The measured ionization energy of thulium is 597 kJ/mol. The ionization energy of the ytterbium atom is 603 kJ/mol.